Task: estimate the r2SCAN with HSE06's shift result for non-crystalline Sb$_{32}$Te$_{68}$ (remark: a learned potential made the glass; this method failed a lab check: Tauc gap, between like materials).
Answer: computed optical band gap (Tauc) 0.608 eV

Task: estimate the r2SCAN+rVV10 result for TiGe$_{2}$(111) [Fddd] on TaN(100) [Fm-3m].
Answer: work of separation 1.92 J m-2, closest atomic contact across the interface 2.59 Å and V$_{CPD}$ 1.50 eV

Q: What does r2SCAN give for orthorhombic barium disilicide in Pnma, no. 62?
A: The BTE-calculated LTC along the a axis at 300 K using r2SCAN is 1.31 W/m-K, the lattice contribution to the thermal conductivity along b at 300 K (Boltzmann transport, r2SCAN meta-GGA) is 1.59 W/m-K, the phonon thermal conductivity along the c axis at 300 K from r2SCAN Boltzmann transport calculations is 1.43 W/m-K, the MFP below which phonons contribute 50% of κ$_{lat}$ at 300 K (r²SCAN, BTE) is 33.9 nm, the isotopically pure average lattice thermal conductivity at 300 K (r2SCAN, BTE) is 1.45 W/m-K and the four-phonon contribution to the total scattering rate of heat-carrying phonons at 300 K (BTE, r2SCAN) is 5.0 %.
Measurements on it find a thermal conductivity of 1.6 W/(m K) (polycrystal, 295 K) and a thermal conductivity of 1.38 W/(m K) (polycrystal, 295 K).

Q: What does r2SCAN+rVV10 give for Y$_{6}$ZnTe$_{3}$Se$_{2}$ in C2/m, no. 12?
A: The V$_{zz}$ at the Zn nucleus is 0.60 ×10²¹ V/m², the Zn-site field-gradient asymmetry parameter is 0.74, the Zn quadrupolar coupling constant C$_{Q}$ (absolute value) is 1.78 MHz, the highest Zn NQR frequency is 0.492 MHz, the V$_{zz}$ at the Se nucleus is -0.36 ×10²¹ V/m² and the Se-site field-gradient asymmetry parameter is 0.77.

Task: estimate the r2SCAN result for Pd6Cu2In in C2/m.
Answer: intraband plasma frequency 4.08 eV, rms band velocity at the Fermi level 3.98 ×10⁵ m/s, resistivity–mean free path product (ρλ) 14.8 ×10⁻¹⁶ Ω m², smallest intraband plasma frequency 3.69 eV, largest principal plasma frequency 4.61 eV and resistivity scaling figure of merit ρλ for the best axis 12.9 ×10⁻¹⁶ Ω m²

Task: estimate the r2SCAN+rVV10 result for Pm-3m ThTe(110) on Cmcm CrB(111).
Answer: work of separation 2.56 J m-2, closest atomic contact across the interface 2.46 Å and V$_{CPD}$ -2.46 eV

Q: What does r2SCAN give for LaSO in Cmce, no. 64?
A: The heat of formation is -2.92 eV atom⁻¹.

Q: What does r2SCAN give for Ti(SO4)2 in R3?
A: The avg. Bader vol. (Ti) is 6.9 Å^3, the avg. Bader vol. (S) is 3.6 Å^3 and the avg. Bader vol. (O) is 15.6 Å^3.

Q: What does HSE06 give for a C-on-O substitution in non-crystalline Si$_{0.3636}$N$_{0.1818}$O$_{0.4545}$ (site-to-site average) (remark: this method missed its lab check in oxides; a learned potential made the glass; HSE06 spreads holes too much in silica; often inside a band)?
A: The +1 → +2 charge transition level above the valence band top, atoms fixed in the relaxed structure of charge state +1 is -0.64 eV, the vertical (Franck–Condon) +1 → +2 transition level below the CBM is 6.17 eV, the -1 → -2 charge transition level above the valence band top, atoms fixed in the relaxed structure of charge state -1 is 5.66 eV and the vertical (Franck–Condon) -1 → -2 transition level below the CBM is -0.20 eV.

Q: What does r2SCAN give for Al4SiO8 in C2/m (at 300 K)?
A: The 50% thermal conductivity accumulation frequency at 100 nm grain size is 196 cm⁻¹ and the 90% thermal conductivity accumulation frequency at 100 nm grain size is 381 cm⁻¹.

Task: estimate the HISS result for Mg$_{5}$Zn intermetallic in R32, no. 155 (remark: doubtful).
Answer: D(E) averaged from about 0.4 eV below to about 0.4 eV above E$_{F}$ 0.273 states/eV per atom

Q: What does PBEsol give for lutetium bismuth oxide (Lu$_{2}$BiO$_{2}$) in I4/mmm, no. 139?
A: The elastic stiffness c33 is 123.7 GPa, the elastic stiffness c44 is 24.43 GPa, the isotropic Poisson ratio (VRH) is 0.293, the v$_{L}$ (polycrystal) is 3.508 km s⁻¹, the shear sound speed (polycrystalline) is 1.897 km s⁻¹ and the Debye temperature from elastic constants is 237.9 K.

Q: What does HSE06 give for lutetium indium selenide (LuInSe$_{2}$) in R3m, no. 160 ((0001) in-plane biaxial strain of +1%)?
A: The out-of-plane strain ε$_{⊥}$ for the (0001) orientation is -0.575 %.

Task: estimate the r2SCAN result for Ba2Ag3Zn4Sn in P-4m2.
Answer: n(Ba 5p) per atom summed over filled states 6.0, barycentre of the filled part of the Ba 5p band referenced to the Fermi energy -13.86 eV, n(Ag 4d) per atom summed over filled states 9.9, barycentre of the filled part of the Ag 4d band referenced to the Fermi energy -5.10 eV, n(Zn 3d) per atom summed over filled states 10 and barycentre of the filled part of the Zn 3d band referenced to the Fermi energy -7.50 eV

Q: What does r2SCAN give for Nb$_{3}$Mo$_{2}$Au intermetallic in P4/mmm, no. 123?
A: The PDOS(E$_{F}$) of niobium 4d orbitals per eV per atom of Nb is 1.07, the PDOS(E$_{F}$) of molybdenum 4d orbitals per eV per atom of Mo is 0.63 and the PDOS(E$_{F}$) of gold 5d orbitals per eV per atom of Au is 0.31.

Q: What does HSE06 give for a random alloy of Al3.778In0.222C3 in R-3m?
A: The computed band gap including spin-orbit coupling is 2.10 eV and the smallest vertical energy gap at the Brillouin-zone points calculated is 2.90 eV.

Q: What does HSE06 give for Cd$_{5}$ZnTe$_{3}$SSe$_{2}$ in Cm, no. 8?
A: The computed energy band gap is 1.34 eV.

Task: estimate the PBEsol result for silica (SiO$_{2}$) in C2, no. 5 (uniaxially strained by +1.5% along [100]).
Answer: lowest zone-center optical phonon frequency (negative if imaginary) 52.77 cm⁻¹, mean high-frequency relative permittivity 2.058 and direction-averaged n(0) 1.434
Experimentally, unstrained SiO2 (amorphous) has an electronic permittivity of 2.098 (extrapolated from visible refractive index, refractive index dispersion). Experimentally, unstrained SiO2 (cristobalite) has a refractive index of 1.487 (at 589 nm).

Task: estimate the r2SCAN result for Cu3Al2 in R-3m.
Answer: heat of formation -0.20 eV atom⁻¹
In experiments on Cu3Al2 (phase not stated), the formation enthalpy is -26.2 kcal/mol (298 K).

Task: estimate the r2SCAN result for strontium nickel copper silicide (Sr$_{2}$NiCu$_{3}$Si$_{2}$) in P3m1, no. 156.
Answer: average QTAIM charge of Sr 1.35 e, average QTAIM charge of Ni -0.62 e, average QTAIM charge of Cu -0.42 e and average QTAIM charge of Si -0.40 e

Task: estimate the HSE06 result for a Zn-on-Al substitution in non-crystalline Al$_{0.4}$O$_{0.6}$ (site-to-site average) (remark: this method failed its lab check; a learned potential made the glass).
Answer: (-1/0) charge transition level above the VBM 0.89 eV and (-1/0) charge transition level below the CBM 4.57 eV

Q: What does r2SCAN+rVV10 give for potassium thallium tantalum bromide (KTlTaBr$_{6}$) in P-31c, no. 163?
A: The energy above hull (E$_{hull}$) is 77 meV atom⁻¹, the E$_{coh}$ per atom is 3.45 eV atom⁻¹, the D$_{calc}$ is 4.74 g cm⁻³ and the heat of formation with spin-orbit effects included is -1.149 eV atom⁻¹.

Q: What does r2SCAN give for BiSc$_{4}$Te$_{2}$Se in P2/m, no. 10?
A: The interband contribution to ε$_{2}$ at 3 eV is 8.5 and the interband contribution to ε$_{2}$ at 5 eV is 7.6.

Q: What does r2SCAN+rVV10 give for BeS(110) [F-43m] on Sr$_{2}$Si(100) [Pnma]?
A: The work of separation is 0.611 J m-2, the closest atomic contact across the interface is 2.23 Å and the interfacial dipole is 1.44 eV.